r2SCAN+rVV10 run on Mg(10-10)/monolayer SnSe junction finished: unrelaxed work of separation = 0.778 J/m², spacing = 2.43 Å, work function of the contact = 3.71 eV, change of vacuum level on adding the sheet = 0.173 eV
r²SCAN run on YSc2In3 in P4/mmm finished: resistivity times mean free path along worst axis = 70.5 ×10⁻¹⁶ Ω m²
r2SCAN+rVV10 run on C6H9BBr3P in P21/c, no. 14 finished: field gradient Vzz (B) = -0.90 ×10²¹ V/m², field gradient's asymmetry (B) = 0.04, quadrupole coupling size (B) = 0.885 MHz, highest NQR line (B) = 0.443 MHz, field gradient Vzz (P) = -4.66 ×10²¹ V/m², field gradient's asymmetry (P) = 0.01
r²SCAN run on BaPd5Ga3 in Cmcm, no. 63 finished: resistivity times mean free path along worst axis = 27.8 ×10⁻¹⁶ Ω m²
HSE run on tenorite (cupric oxide) finished: calculated least direct gap = 2.81 eV, density = 6.09 g/cm³, energy above competing phases = -164 meV/atom [expt.: density = 6.5 g/cm³ (tenorite)]
r2SCAN with spin–orbit coupling run on RbAgF3 in I4/mcm (remark: The undoped crystal's own electrons and holes change the coefficient by 10 μV/K or more up to 10²¹ per cm³ at 300 K, up to 10²¹ at 600 K and up to 10²¹ at 900 K, and the second set's often at heavier doping and lower temperature too. Those values, of which some even have their sign reversed, hang on the overlap, and on giving electrons and holes the same relaxation time. r2SCAN can close a real gap. HSE06 gives these bands no gap) finished: undoped carriers of each sign (300 K) = 1.3e+21 per cm³, undoped carriers of each sign (600 K) = 1.4e+21 per cm³, undoped carriers of each sign (900 K) = 1.5e+21 per cm³
r2SCAN+U run on AgMnPuO6 in P-31c, no. 163 finished: energy above hull = 166 meV/atom, density = 7.23 g/cm³
PBEsol+DMFT run on IrNi2Sb6 in P-31m, no. 162 finished: largest lasting moment of a d shell in the paramagnet = 0.027 μB, largest instantaneous moment of a d shell = 0.970 μB, mass enhancement of the quasiparticles = 1.039
r2SCAN shifted to the HSE06 gap run on CaMgPuO6 in P-31c finished: refractive index at long wavelengths = 2.18, electronic permittivity = 4.75, refractive index at 589 nm = 2.37, birefringence at long wavelengths = 0.093, birefringence at 589 nm = 0.075, onset of direct absorption at 1 per μm = 2.34 eV
r2SCAN with HSE06 band edges run on Hf3ZrO8 in P1, no. 1, V_Zr finished: zero phonon line (electron capture at charge -3) = 3.92 eV, relaxation energy (electron capture at charge -3) = 1.53 eV, mean phonon energy (electron capture at charge -3) = 54 meV, lower bound on the Huang Rhys factor (electron capture at charge -3) = 28.2, classical barrier to nonradiative capture (electron capture at charge -3) = 0.93 eV, emission peak if radiative (electron capture at charge -3) = 2.38 eV
r2SCAN with spin–orbit coupling run on pyrite-type platinum diphosphide, electrons (remark: The undoped crystal's own electrons and holes change the coefficient by 10 μV/K or more up to 10¹⁸ per cm³ at 900 K, and the second set's often at heavier doping and lower temperature too. Those values hang on the gap, and on giving electrons and holes the same relaxation time. r2SCAN usually makes a gap too narrow. HSE06 gives these bands a gap of 1.69 eV) finished: highest power factor over relaxation time (300 K) = 24 ×10¹⁰ W/(m K² s), highest power factor over relaxation time (600 K) = 64 ×10¹⁰ W/(m K² s), highest power factor over relaxation time (900 K) = 100 ×10¹⁰ W/(m K² s)
r²SCAN run on ZnRuO4 in P2/c, no. 13, at 300 K finished: lattice thermal conductivity (a) = 4.3 W/(m K), lattice thermal conductivity (b) = 3.5 W/(m K), lattice thermal conductivity (c) = 7.5 W/(m K)
r²SCAN run on antiferroelectric lead magnesium tungstate finished: electron Frohlich coupling = 4.12, electron polaron binding = 223 meV, hole Frohlich coupling = 2.38, hole polaron binding = 125 meV, hole polaron mass = 1.1 m_e, mean longitudinal polar phonon = 51 meV
r2SCAN+U run on Li2CaNpCl8 in P-1, no. 2 finished: other spins edge below the valence band top = 0.22 eV, other spins edge above the conduction band bottom = 0.73 eV
r²SCAN run on β-molybdenum disilicide, (10-10)-oriented surface, terminated by a half layer of Mo over 2 Si finished: work function = 4.04 eV [expt.: MoSi2 (I4/mmm): work function = 4.73 eV]
r²SCAN run on La2PdAl in R3m, no. 160 finished: mean Bader basin volume (La) = 26.3 Å³, mean Bader basin volume (Pd) = 29.6 Å³, mean Bader basin volume (Al) = 19.2 Å³
r2SCAN+rVV10 run on AuSnTe3 in P-1 finished: wavelength (dip in reflectance) = 700 nm, reflectance (dip in reflectance) = 44 %
r²SCAN run on SrRh3Ge2 in P6/mmm, no. 191 finished: field gradient Vzz (Ge) = -8.33 ×10²¹ V/m², field gradient's asymmetry (Ge) = 0.00, quadrupole coupling size (Ge) = 39.5 MHz, highest NQR line (Ge) = 6.58 MHz
LDA run on Yb2Ti2O7 in Fd-3m finished: bulk modulus = 205 GPa [expt.: bulk modulus = 219 GPa (high-pressure X-ray diffraction)]
TM run on Cd5S4Te in I-4m2, no. 119, (100)-oriented surface, 8.5 Å film (remark: doubtful: it includes the strain energy of another functional's geometry) finished: surface energy = 0.39 J/m²
HSE run on Mg3Zn4Te7 in Cm finished: elastic Debye temperature = 210.3 K
r²SCAN run on Zn2GeSiP4 in I-4, no. 82, V_P[0], P-rich finished: formation energy = 2.86 eV
r2SCAN+rVV10 run on Fe(110)/monolayer SnS2 junction (remark: the sheet didn't stay whole) finished: unrelaxed work of separation = 4.283 J/m², spacing = 1.776 Å, work function of the contact = 4.993 eV, change of vacuum level on adding the sheet = 0.371 eV
r2SCAN+rVV10 run on Rb2Li2ZrSe4 in C2/m, no. 12 finished: electron density of states mass = 1.4 m_e, effective density of conduction states at 300 K = 4.3e+19 per cm³, distance to the next conduction band = 1.14 eV, hole mass = 0.75 m_e, hole density of states mass = 1.8 m_e, effective density of valence states at 300 K = 6.1e+19 per cm³
r²SCAN run on HgV2O6 (mercury(II) metavanadate) in Pbca, no. 61 finished: bulk over shear modulus = 2.18, longitudinal sound speed = 5.14 km/s, transverse sound speed = 2.74 km/s, mean sound speed = 3.06 km/s, Debye temperature = 401 K, minimum lattice thermal conductivity = 1.1 W/(m K)
r2SCAN+U run on Cu2CoF6 in C2/m, no. 12 finished: nearest neighbours (Cu–F) = 1.88 Å, nearest neighbours (Co–F) = 1.98 Å
HSE run on CuGaGeS4 in I-4, no. 82 finished: calculated band gap = 2.76 eV
r²SCAN run on SrAg in Cmcm, no. 63 finished: unscreened plasma energy of free electrons = 4.45 eV, least unscreened plasma energy over polarisations = 3.75 eV, lowest plasmon = 4.29 eV, width of clear window above plasmon = 0.00 eV, plasmonic quality −ε1/ε2 at 633 nm = 0.85, sunlight absorbed by an opaque piece = 34 %
r²SCAN run on Cs3Rh2O4 in Cmcm, no. 63 finished: nearest neighbours (Rh–O) = 1.99 Å, nearest neighbours (Cs–O) = 2.92 Å
r²SCAN run on BaCaZn2Sn2 in P-3m1, no. 164 finished: states at Fermi level with spin-orbit coupling = 0.10 per eV per atom
r²SCAN run on Pd2AuIn in P4/mmm, no. 123 finished: bulk modulus = 155 GPa
GGA-PBEsol run on TaWV2Ge2 in P4mm finished: formation energy = -0.21 eV per atom